r2SCAN gives rhombohedral Na₂Cd(CO₃)₂ in R3̄, No. 148 a net magnetization of 0.00 μB per atom.
PBE gives orthorhombic MoOs₂Ir in Cmcm, No. 63 a volume of 14.6 Å3/atom.
r2SCAN+rVV10 gives La2ZrSeS4 in Pbam a volume of 23.4 Å3/atom.
PBEsol gives hexagonal MgTe(101̄0) in P6₃mc, No. 186 (film 7.9 angstroms in thickness) a surface electron affinity χ of 3.68 eV.
HSE06 gives Mn2SiO4 in Fddd a largest local moment of 4.15 μ_B, a magnetization of 0.00 T and a lowest energy among non-FM spin configurations, referenced to FM of -42 meV per magnetic atom. As measured, Mn2SiO4 (orthorhombic, Pnma) has an ordered moment of 5 μB (for Mn, 4.2 K).
r2SCAN gives orthorhombic Mn₄GeAs₃ in Pmm2, No. 25 a largest local moment of 3.65 μ_B, a magnetization of 1.19 T, an abs((N_↑ − N_↓)/(N_↑ + N_↓)) at EF of 10 % and a lowest energy among non-FM spin configurations, referenced to FM of 21 meV per magnetic atom.
PET-OMat, harmonic (on a structure that the potential relaxed and DFT didn't) gives rhombohedral ordered Cs₂K₀.₅Li₀.₅FeF₆ in R3̄m, No. 166 (element: Fe) a MLIP-predicted lowest ω_opt(Γ) (< 0 if imaginary) of 38 1/cm, a ML-potential frequency of the top Gamma-point phonon excluding the LO shift of 529 1/cm, a phonon ω_min over cell-doubling q (ML potential, < 0 if imaginary) of 20 1/cm, a MLIP minimum phonon frequency ω_min (negative if imaginary, otherwise 0) of 0 1/cm, an upper limit of the phonon spectrum predicted by an ML potential of 529 1/cm and an average phonon frequency from a machine-learning interatomic potential of 200 1/cm.
PBEsol gives c-BN an ε(0) of 6.9. When it is measured, the static permittivity is 7.1 (300 K, infrared reflectivity).
PBEsol predicts that tetragonal AlBAs₂ in P4̄m2, No. 115 ((001)-plane biaxial strain: -1%) has a volume of 17.7 Å3/atom.
HSE06 predicts that tetragonal Bi₂NbO₅Cl in P4mm, No. 99 has a computed minimum direct band gap of 3.64 eV.
PBEsol gives CaF2 in Fm-3m (at 20 GPa) a direction-averaged hole mass mh (harmonic mean) of 1.649 m_e.
PBE predicts that tetragonal Cu₂CdTiTe₄ in I4̄2m, No. 121 (uniaxial strain ε = -1% along [110]) has a ΔE vs. the undeformed cell of 0.386 meV/atom and a σ (uniaxial, tension positive) of -0.394 GPa.
PET-OMat-S (machine-learned potential) predicts that cubic SrF₂ ((001)-plane biaxial strain: -0.8%) has a lowest optical-branch frequency at the BZ center (negative for an imaginary mode) of 205.3 1/cm, an average lattice thermal conductivity at room temperature of 7.160 W m⁻¹ K⁻¹, a phonon thermal conductivity perpendicular to the c-axis at room temperature of 6.871 W m⁻¹ K⁻¹, a κL,c(300 K) of 7.737 W m⁻¹ K⁻¹ and a direction-averaged lattice contribution to the thermal conductivity at room temperature with every element isotopically pure of 7.168 W m⁻¹ K⁻¹. Experiment gives SrF2 (Fm-3m) a thermal conductivity of 8 W/(m K) (undoped). Experiment gives unstrained SrF2 (Fm-3m) a thermal conductivity of 9.9 W/(m K) (295 K). Experiment gives unstrained SrF2 (cubic, Fm-3m) a thermal conductivity of 8.3 W/(m K) (single crystal, 300 K).
PBE predicts that cubic KVF₃ in Pm3̄m, No. 221 (lattice parameters set to KMgF₃ values) has a maximum atom-resolved spin moment of 2.167 μ_B.
r2SCAN+rVV10 gives tetragonal Ba₂SeCl₂ in I4/mmm, No. 139 a volume of 28.7 Å3/atom.
PBE gives tetragonal CsLiWO₄ in I4̄, No. 82 a D_calc of 4.27 g/cm³, a decomposition energy (negative if stable) of -53 meV/atom and a cohesion energy of 5.61 eV per atom.
r2SCAN predicts that B2 MgAu in Pm-3m has a D_calc of 10.50 g/cm³, a decomposition energy (negative if stable) of -52 meV/atom, a cohesion energy of 3.18 eV per atom and a DOS at EF of 0.27 per eV per atom.
r2SCAN gives gamma-TiAl in P4/mmm (-2.4% uniaxial strain along [110]) a volume of 15.9 Å3/atom.
r2SCAN gives orthorhombic SrThO₃ in Pnma, No. 62 a compression modulus of 119 GPa.
r2SCAN gives tetragonal Cs₃IrO₅ in P4/mbm, No. 127 a volume of 23.2 Å3/atom.
r2SCAN+D4 gives As4S7 in Cm a computed VBM–CBM gap of 1.76 eV.
r2SCAN, with faces that PET-OMat relaxed and DFT didn't predicts that SrUN2 in R-3m has a formation energy of a 5 nm nanoparticle (slabs relaxed with an MLIP only) of -1.325 eV per atom.
r2SCAN predicts that trigonal PtCu₂ in P3̄m1, No. 164 has a density of states N(E) averaged over approximately EF ± 0.2 eV of 0.336 states/eV per atom, an average vF of 8.805 10⁵ m/s, a Drude plasma energy ħω_p averaged over directions of 7.379 eV, an ab-plane unscreened plasma frequency of 7.850 eV, a free-carrier plasma energy in the c direction of 6.333 eV and a (ρλ)_avg over directions of 8.142 10⁻¹⁶ Ω m².
r2SCAN+rVV10 gives rhombohedral TiTaC₂ in R3̄m, No. 166 a D_calc of 9.91 g/cm³, a decomposition energy (negative if stable) of 10 meV/atom, a cohesion energy of 8.10 eV per atom and a DOS at EF of 0.28 per eV per atom.
r2SCAN predicts that YNbO4 in P2/c has an average distance between Y and its 8 nearest neighbours of 2.363 Å.
r2SCAN predicts that triclinic CaPbSiO₅ in P1̄, No. 2 has a D_calc of 5.64 g/cm³, a decomposition energy (negative if stable) of 19 meV/atom and a cohesion energy of 5.36 eV per atom.
PET-OMat-S (machine-learned potential) gives monoclinic AgCuPdSn in Pm, No. 6 a compression modulus of 108 GPa.
rev-vdW-DF2 predicts that orthorhombic Br in Cmcm, No. 63 has a volume of 31.2 Å3/atom. Experimentally, Br (Cmce) has a volume of 32.25 Å³/atom (80 K, diffraction).
LDA predicts that rock salt BaO in Fm3̄m, No. 225 (under 6 GPa pressure) has a Poisson's ratio νH in the Hill approximation of 0.329, a polycrystalline longitudinal sound velocity of 5.080 km/s, an isotropic aggregate VS of 2.566 km/s and a Debye temperature from elastic wave velocities of 320.3 K. In experiments on BaO (rock salt, Fm-3m) at ambient pressure, the Poisson's ratio is 0.256 (single crystal, 298 K, Hill average from single-crystal constants, ultrasonic pulse), the longitudinal speed of sound is 4.489 km/s (280 K, adiabatic, Hill average of single-crystal constants, ultrasonic pulse), the transverse speed of sound is 2.476 km/s (296 K, adiabatic, Hill average of single-crystal constants, ultrasonic pulse) and the Debye temperature is 370 K (calorimetric, from very high temperature heat capacity).
r2SCAN predicts that the Va_Ca⁰ defect in orthorhombic CaB₂O₄ in Pbcn, No. 60 (Ca-rich limit) has a formation energy of 11.93 eV.
LDA predicts that tetragonal ZrNbCN in P4/nmm, No. 129 (m/n superlattice, m = 2, n = 2) has a density of states N(E) averaged over approximately EF ± 0.4 eV of 0.359 states/eV per atom.
PBEsol gives wurtzite CdS in P63mc (at 1.5 GPa) a volume of 24.3 Å3/atom. As measured, CdS (P63mc) at ambient pressure has a volume of 25.12 Å³/atom (diffraction).